How well do first-principles methods describe NaI (Fm-3m)?

### Grüneisen parameter at 300 K
| source | value | notes |
|---|---|---|
| experiment | 1.59 | 298.15 K, thermodynamic |
| experiment | 1.71 | 283 K |
| LDA | 1.732 | calculated |
| PBEsol | 1.743 | calculated |
| PBE | 1.809 | calculated |
| PET-OMAD-S (machine-learned potential) | 1.685 | calculated |

### Longitudinal speed of sound
| source | value | notes |
|---|---|---|
| experiment | 2.72 km/s | 298 K |
| experiment | 2.731 km/s | NaCl structure, polycrystal, derived from elastic constants and density, VRH average |
| rev-vdW-DF2 | 2.84 km/s | calculated |
| r2SCAN | 2.88 km/s | calculated |
| revTPSS | 2.74 km/s | calculated |
| SCAN | 2.84 km/s | calculated |
| OFR2 | 2.86 km/s | calculated |
| vdW-DF2 | 2.86 km/s | calculated |
| PET-OMAD-S (machine-learned potential) | 2.672 km/s | calculated |
| PBE+D3 | 2.92 km/s | calculated |
| BLYP | 2.6 km/s | calculated |
| LDA | 2.945 km/s | calculated |
| PBE | 2.712 km/s | calculated |
| rVV10 | 2.91 km/s | calculated |
| r2SCAN+D4 | 2.92 km/s | calculated |
| PBEsol | 2.781 km/s | calculated |

### Transverse speed of sound
| source | value | notes |
|---|---|---|
| experiment | 1.518 km/s | NaCl structure, polycrystal, derived from elastic constants and density, VRH average |
| PBE | 1.53 km/s | calculated |
| optB86b-vdW | 1.64 km/s | calculated |
| MS2 | 1.62 km/s | calculated |
| PBEsol | 1.555 km/s | calculated |
| r2SCAN | 1.658 km/s | calculated |
| revPBE+D3 | 1.69 km/s | calculated |
| rVV10 | 1.62 km/s | calculated |
| SCAN | 1.63 km/s | calculated |
| rev-vdW-DF2 | 1.62 km/s | calculated |
| AM05 | 1.5 km/s | calculated |
| LAK | 1.74 km/s | calculated |
| r2SCAN+D4 | 1.68 km/s | calculated |
| LDA | 1.627 km/s | calculated |
| PET-OMAD-S+D3(BJ) (machine-learned potential) | 1.637 km/s | calculated |

### Heat capacity at 300 K
| source | value | notes |
|---|---|---|
| experiment | 52.09 J/(mol K) | heat capacity, 298 K |
| experiment | 52.1 J/(mol K) | heat capacity, 298 K |
| LDA | 51.56 J/(K mol NaI) | calculated |
| PBE | 52.82 J/(K mol NaI) | calculated |
| PET-OMAD-S (machine-learned potential) | 52.3 J/(K mol NaI) | calculated |
| PBEsol | 52.16 J/(K mol NaI) | calculated |

### LO phonon
| source | value | notes |
|---|---|---|
| experiment | 176 cm⁻¹ | NaCl type |
| experiment | 180 cm⁻¹ | NaCl type, infrared reflection analysis |
| experiment | 181 cm⁻¹ | infrared reflectivity oscillator fit |
| experiment | 182 cm⁻¹ | - |
| PBEsol | 172 cm⁻¹ | calculated |
| LDA | 180 cm⁻¹ | calculated |
| r2SCAN0 | 174 cm⁻¹ | calculated |
| r2SCAN+rVV10 | 179 cm⁻¹ | calculated |
| PBE+D3 | 179 cm⁻¹ | calculated |
| B3LYP | 160 cm⁻¹ | calculated |
| r2SCAN | 172 cm⁻¹ | calculated |
| PBE | 163 cm⁻¹ | calculated |
| HSE06 | 168 cm⁻¹ | calculated |
| revPBE+D3 | 185 cm⁻¹ | calculated |
| HSEsol | 174 cm⁻¹ | calculated |
| revPBE | 155 cm⁻¹ | calculated |
| PBE0 | 169 cm⁻¹ | calculated |
| HSE06+D3 | 189 cm⁻¹ | calculated |

### Density
| source | value | notes |
|---|---|---|
| experiment | 3.667 g/cm³ | NaCl type, 293 K, X-ray |
| PBEsol | 3.789 g/cm³ | calculated |
| r2SCAN | 3.711 g/cm³ | calculated |
| r2SCAN+rVV10 | 3.8 g/cm³ | calculated |
| PBE+D3(BJ) | 3.859 g/cm³ | calculated |
| PBE | 3.575 g/cm³ | calculated |

### C11
| source | value | notes |
|---|---|---|
| experiment | 29.31 GPa | single crystal, 293 K, ultrasonic |
| experiment | 30.3 GPa | NaCl type, single crystal, 298 K |
| r2SCAN0 | 35 GPa | calculated |
| BLYP | 22.6 GPa | calculated |
| PBE | 29.58 GPa | calculated |
| r2SCAN+rVV10 | 40.9 GPa | calculated |
| PBEsol | 36.08 GPa | calculated |
| BEEF-vdW | 32.4 GPa | calculated |
| r2SCAN | 35.6 GPa | calculated |
| HSE06 | 31 GPa | calculated |
| r2SCANh | 35.2 GPa | calculated |
| LDA | 44.62 GPa | calculated |
| PBE0 | 31.6 GPa | calculated |
| OFR2 | 38.1 GPa | calculated |
| r2SCAN+D4 | 37.8 GPa | calculated |
| optB86b-vdW | 37.6 GPa | calculated |

### Cohesive energy
| source | value | notes |
|---|---|---|
| experiment | 120.8 kcal/mol, or 2.619 eV per atom | 298 K |
| AFQMC, on the r2SCAN+rVV10 structure | 2.78 eV/atom | calculated |
| r2SCAN+rVV10 | 2.77 eV/atom | calculated |
| diffusion Monte Carlo, on the r2SCAN+rVV10 structure | 2.76 eV/atom | calculated |
| RPA, on the r2SCAN+rVV10 structure | 2.64 eV/atom | calculated |
| r2SCAN | 2.65 eV/atom | calculated |
| PBE | 2.48 eV/atom | calculated |

### Pressure slope of the gap
| source | value | notes |
|---|---|---|
| experiment | 143 meV/GPa | NaCl structure, from shift of lowest exciton absorption peak, up to 3 kbar, UV absorption under pressure |
| r2SCAN+rVV10 | 174 meV/GPa | calculated |

### Volume
| source | value | notes |
|---|---|---|
| experiment | 33.90 Å³/atom | diffraction |
| SevenNet-l3i5 (machine-learned potential) | 34.88 Å³/atom | calculated |
| r2SCAN | 33.55 Å³/atom | calculated |
| rSCAN | 33.8 Å³/atom | calculated |
| PBEsol | 32.84 Å³/atom | calculated |
| PW91 | 34.74 Å³/atom | calculated |
| HSE06+D3 | 31 Å³/atom | calculated |
| MACE-MPA-0 (a learned potential that was trained on PBE), at its own relaxed structure and not DFT's | 34.87 Å³/atom | calculated |
| PBE | 34.85 Å³/atom | calculated |
| PET-OMATPES (a learned potential that was trained on r2SCAN), at its own relaxed structure and not DFT's | 33.48 Å³/atom | calculated |
| LAK | 33.93 Å³/atom | calculated |
| revPBE+D3(BJ) | 32.3 Å³/atom | calculated |
| LDA | 30.71 Å³/atom | calculated |
| HSE06 | 34.17 Å³/atom | calculated |
| PBE0 | 34.14 Å³/atom | calculated |